{"compound": "D019 Mg0.75Cd0.25", "method": "r2SCAN meta-GGA", "ΔEf [eV per atom]": -0.08, "experimental value": "formation enthalpy -22.6 kJ/mol for Mg3Cd (298 K)"}
{"compound": "ordered Ga0.5Al0.5N", "space_group": "P4/mmm", "method": "DFT (PBEsol)", "lowest zone-center optical phonon frequency (negative if imaginary) [cm⁻¹]": 223.4, "κl,avg (300 K) [W m-1 K-1]": 25.12, "lattice thermal conductivity perpendicular to the c axis at 300 K [W m-1 K-1]": 26.66, "c-axis κ_lat at 300 K [W m-1 K-1]": 22.03, "average κL at 300 K (isotopically pure) [W m-1 K-1]": 25.26}
{"compound": "F2Hg3Te2", "space_group": "I213", "method": "r2SCAN+rVV10", "V/N [Å³/atom]": 25.3}
{"compound": "rock-salt CZr", "space_group": "Fm-3m", "system": "+3% (001) biaxial strain, out-of-plane dimension fixed", "method": "r2SCAN meta-GGA", "lowest zone-center optical phonon frequency (negative if imaginary) [cm⁻¹]": 319.4, "basal-plane resistivity due to electron-phonon scattering at 300 K [μΩ·cm]": 26.37, "phonon-limited electrical resistivity ρc at 300 K [μΩ·cm]": 23.54, "EPC constant λ": 0.252, "conduction-electron mean free path at 300 K [nm]": 14.88, "experimental value": "unstrained CZr (cubic (A1), Fm-3m): resistivity 42 μΩ cm; unstrained CZr (cubic, Fm-3m): resistivity 70 μΩ cm"}
{"compound": "CHfNTa", "space_group": "P4/mmm", "method": "r2SCAN meta-GGA", "spectral bandwidth of optical hyperbolicity [eV]": 0.00, "C* value in CIELAB colour space": 36, "CIE 1976 lightness (L*)": 90, "a* value": -3, "b* color value (+ yellow, − blue)": 36, "minimum principal-axis plasma energy ħω_p,min [eV]": 8.07}
{"compound": "CuBr containing 10^15.1 Li atoms/cm³, grown at 280 °C and anion richness 1 (0 = anion-poor, 1 = anion-rich)", "method": "VASP (PBEsol with hybrid band edges)", "log₁₀ of the hole density in cm⁻³": 15.93, "acceptor transition level relative to the VBM [eV]": 0.238, "log10 of the compensating charge concentration in cm⁻³": 19.74, "μ − μ_sat [eV]": -0.761}
{"compound": "BLiNi", "space_group": "Fddd", "method": "DFT (PBE)", "net spin moment [μ_B/atom]": 0.00}
{"compound": "Ca2MgMoO6", "space_group": "R3", "method": "r2SCAN meta-GGA", "net spin moment [μ_B/atom]": 0.00}
{"compound": "K2Li2Te4Ti", "space_group": "P42/mcm", "system": "temperature: 300", "method": "Boltzmann equation in PET-MAD, on a structure that the potential relaxed and DFT didn't", "mean phonon thermal conductivity κph at 300 K from the Peierls-Boltzmann equation with a learned interatomic potential [W m-1 K-1]": 0.36, "MLIP-BTE lattice thermal conductivity κL in the best-conducting direction at 300 K [W m-1 K-1]": 0.39, "lattice thermal conductivity along the least conductive direction at 300 K (BTE, machine-learned potential) [W m-1 K-1]": 0.32, "anisotropy factor κ_lat(max)/κ_lat(min) at T = 300 K from the BTE with MLIP force constants": 1.23, "MLIP-BTE average κ_lat at 300 K with no isotope scattering [W m-1 K-1]": 0.37, "avg. phonon linewidth/frequency (300 K, BTE, ML potential) [%]": 6.8}
{"compound": "AuO2Y", "space_group": "P63/mmc", "method": "DFT (PBEsol)", "lowest zone-center optical phonon frequency (negative if imaginary) [cm⁻¹]": 23.75}
{"compound": "V", "space_group": "Im-3m", "system": "external pressure of 12 GPa", "method": "revPBE", "DOS within ~0.2 eV of EF [states/eV per atom]": 1.609, "mean Fermi velocity ⟨vF⟩ [10⁵ m/s]": 4.344, "Drude plasma energy ħω_p averaged over directions [eV]": 8.900, "ρ0λ averaged over transport directions [10⁻¹⁶ Ω m²]": 3.202, "experimental value": "V (Im-3m) at ambient pressure: plasma energy 5.2 eV"}
{"compound": "CrO4Sn", "space_group": "C2/m", "method": "DFT (HSE06)", "HSE06 starting-point band gap for G0W0 [eV]": 1.93}
{"compound": "B6CaHfY", "space_group": "P6mm", "method": "r2SCAN meta-GGA", "bulk elastic modulus [GPa]": 173}
{"compound": "Y2IrIn8", "space_group": "P4/mmm", "method": "r2SCAN meta-GGA", "net spin moment [μ_B/atom]": 0.00}
{"compound": "α-MoB2", "space_group": "P6/mmm", "system": "at 5 GPa", "method": "DFT (PBE)", "remark": "without LO-TO splitting", "highest phonon wavenumber at q = 0 (without LO–TO splitting) [cm⁻¹]": 843}
{"compound": "LiNb3In2", "space_group": "P4/mmm", "method": "r2SCAN meta-GGA", "V/N [Å³/atom]": 18.9}
{"compound": "IrLi", "space_group": "P-6m2", "method": "DFT (PBEsol)", "bulk elastic modulus [GPa]": 158}
{"compound": "VF2", "space_group": "P42/mnm", "method": "r2SCAN+U", "largest atomic magnetic moment [Bohr magnetons]": 2.28, "saturation magnetization [T]": 0.00, "min(E_non-FM) − EFM [meV per magnetic atom]": -4}
{"compound": "Al2As2InN", "space_group": "I-4m2", "system": "biaxial ε∥ = -1%, (001) plane", "method": "DFT (PBEsol)", "E_strain [meV/atom]": 1.558, "average in-plane normal stress (+ tensile, − compressive) [GPa]": -1.296}
{"compound": "NbRh", "space_group": "P4/mmm", "method": "DFT (PBEsol)", "DOS within ~0.2 eV of EF [states/eV per atom]": 0.805, "mean Fermi velocity ⟨vF⟩ [10⁵ m/s]": 6.212, "Drude plasma energy ħω_p averaged over directions [eV]": 7.711, "in-plane Drude plasma frequency [eV]": 7.658, "ħω_p,c [eV]": 7.815, "ρ0λ averaged over transport directions [10⁻¹⁶ Ω m²]": 5.644}
{"compound": "C", "space_group": "Fd-3m", "method": "optB88-vdW", "V/N [Å³/atom]": 5.7, "experimental value": "volume 5.67 Å³/atom (303 K, diffraction)"}
{"compound": "Ba2Fe2O5", "space_group": "C2/m", "method": "r2SCAN+U", "largest atomic magnetic moment [Bohr magnetons]": 3.78, "saturation magnetization [T]": 0.00, "min(E_non-FM) − EFM [meV per magnetic atom]": -273, "experimental value": "BaFeO2.5 (monoclinic vacancy-ordered perovskite, P21/c): ordered moment 3.8 μB (for Fe, 300 K, neutron powder diffraction)"}
{"compound": "ordered Mg0.5Hg0.5Se", "space_group": "P-4m2", "method": "DFT (PBEsol)", "lowest zone-center optical phonon frequency (negative if imaginary) [cm⁻¹]": 35.77, "κl,avg (300 K) [W m-1 K-1]": 1.769, "lattice thermal conductivity perpendicular to the c axis at 300 K [W m-1 K-1]": 1.978, "c-axis κ_lat at 300 K [W m-1 K-1]": 1.351, "average κL at 300 K (isotopically pure) [W m-1 K-1]": 1.786}
{"compound": "NaNbO2", "space_group": "P63/mmc", "method": "r2SCAN meta-GGA", "ion-clamped dielectric constant": 7.78, "lowest zone-centre optical mode frequency [cm⁻¹]": 79, "highest Γ-point phonon frequency including LO–TO splitting [cm⁻¹]": 704}
{"compound": "CoCr2Li3O6", "space_group": "C2/m", "method": "r2SCAN+U", "volumetric mass density [g/cm³]": 4.56, "E_hull (compound itself excluded from the hull) [meV/atom]": 6}
{"compound": "Co2S6Ta9", "space_group": "P-62m", "method": "r2SCAN meta-GGA", "V/N [Å³/atom]": 17.8}
{"compound": "SrPdPt", "space_group": "Imma", "method": "PET-OMAD, Reuss's bound at 300 K (on a structure that the potential relaxed and DFT didn't)", "bulk modulus in the Reuss approximation at 300 K computed with a machine-learned force field [GPa]": 103}
{"compound": "Ca6Y2O9", "space_group": "P-31m", "method": "r2SCAN meta-GGA", "volumetric mass density [g/cm³]": 3.78, "E_hull (compound itself excluded from the hull) [meV/atom]": 62, "cohesion energy [eV per atom]": 6.07}
{"compound": "InKMgSb2", "space_group": "P2/m", "method": "HSEsol", "V/N [Å³/atom]": 32.3}
{"compound": "NNb", "space_group": "I41md", "method": "DFT-LDA", "lowest zone-center optical phonon frequency (negative if imaginary) [cm⁻¹]": 226.5}
{"compound": "zinc-blende AsGa", "space_group": "F-43m", "method": "PBEsol0", "calculated bandgap energy [eV]": 1.35, "experimental value": "band gap 1.42 eV (zincblende, 298 K)"}
{"compound": "TcTi2W4", "space_group": "I4/mmm", "method": "r2SCAN meta-GGA", "volumetric mass density [g/cm³]": 14.16, "E_hull (compound itself excluded from the hull) [meV/atom]": 35, "cohesion energy [eV per atom]": 6.97, "Fermi-level density of states [per eV per atom]": 0.54}